crystal; symmetry; case; method; volume [A^3/atom]; lab value
BaSrAgBi; F4̄3m; -1% equibiaxial strain in (111); PET-OMAD-S (machine-learned potential); 33.1; -
PbZrSi₂O₇; C2; -; MACE-MPA-0 (machine-learned potential); 13.5; -
Pd₂Au₃Zn₄; C2/m; -; r²SCAN; 15.1; -
Sr₂NiIr; R3m; -; r²SCAN+rVV10; 30.0; -
Bi4SOSe2Cl4; Cm; -; LDA; 25.2; -
La4RhAu3; Pmm2; -; r²SCAN; 26.8; -
PdPt₄Au; P4/mmm; -; r²SCAN; 15.6; -
Li(O₂)₄; R3̄m; -; r²SCAN+rVV10; 11.6; -
CoAsS; Pmn2₁; -; LDA; 14.0; CoAsS (Pca21): volume 14.51 Å³/atom (diffraction)
ordered Cd₀.₇₅Zn₀.₂₅S₀.₅Te₀.₅; P3m1; at p = 3 GPa; PBEsol; 26.3; -
Rb2LiLaCl6; Fm-3m; -; r²SCAN+rVV10; 29.0; -
ZnCu₂GeTeSe₃; Cm; -; r²SCAN; 23.1; -